We ran HSE on strontium borophosphate (SrBPO5) (P3_1) and found that its net magnetic moment is 0.00 μB/atom.
When Y3TaO7 (C2221) is calculated with r²SCAN, the lattice constant a is 7.506 Å, the lattice constant b is 10.49 Å, the lattice constant c is 7.431 Å, the density is 6.353 g/cm³ and the mean distance to the nearest neighbour is 2.092 Å. When Y3TaO7 (C2221) is measured, a = 7.424, b = 10.476, c = 7.452 Å (diffraction, on the paper's own axes).
We ran r²SCAN on TiIrPt2 (P4/mmm) and found that its states at the Fermi level per eV per atom of its element (Ti 3d) is 0.22, its states at the Fermi level per eV per atom of its element (Ir 5d) is 0.78 and its states at the Fermi level per eV per atom of its element (Pt 5d) is 0.61.
We ran LDA on ordered InP0.25As0.5Sb0.25 (R3m) and found that its volume is 28.3 Å³/atom.
We ran r²SCAN with HSE06 band edges on a Mn substitutional on Sc in orthorhombic perovskite yttrium scandate (remark: further charges may be stable) and found that its zero phonon line (hole capture at charge -1) is 3.41 eV.
We ran r²SCAN+SOC on SrLaPd2 (P4/mmm) and found that its density of states within about 0.2 eV of the Fermi level is 0.487 states/eV per atom.
When InSbS3 (C2/m) is calculated with r²SCAN+rVV10, the mean electron effective mass is 0.52 m_e.
We ran r²SCANh on CuAl31As31At (R3m) and found that its theoretical band gap is 1.55 eV.
We ran PET-OMat-S (machine-learned potential) on ordered Cs0.5Rb0.5HCl2 (I422) and found that its formation energy is -1.43 eV/atom.
We ran r²SCAN on ordered Ga0.125Al0.875N (Cm) and found that its elastic constant (C46) is -0.8 GPa.
We ran r²SCAN+rVV10 on Y3CTe2 (Immm) and found that its formation energy is -1.21 eV/atom.
When NiInTeO6 (P42nm) (at 600 K) is calculated with r²SCAN+U, the lattice thermal conductivity within one 100 nm grain (a) is 3.6 W/(m K), the lattice thermal conductivity within one 100 nm grain (b) is 3.6 W/(m K) and the lattice thermal conductivity within one 100 nm grain (c) is 3.4 W/(m K).
We ran r²SCAN on a disordered solid solution of Bi0.375La0.625VO4 (I4_1/amd) and found that its formation energy is -2.84 eV/atom.
When NiRh5Zn4 (P4/mmm) is calculated with r²SCAN, the log moment slope with log volume is 1.01 and the hydrostatic bulk modulus is 199 GPa.
We ran GGA-PBEsol on SrIrBN (P4/nmm) and found that its elastic constant C33 is 249.4 GPa, its elastic constant C44 is 58.63 GPa, its Poisson's ratio (Hill average) is 0.304, its longitudinal speed of sound in a polycrystal is 5.148 km/s, its transverse speed of sound in a polycrystal is 2.733 km/s and its elastic Debye temperature is 376.7 K.
We ran r²SCAN on Zr2RhPt (Amm2) and found that its volume is 18.6 Å³/atom.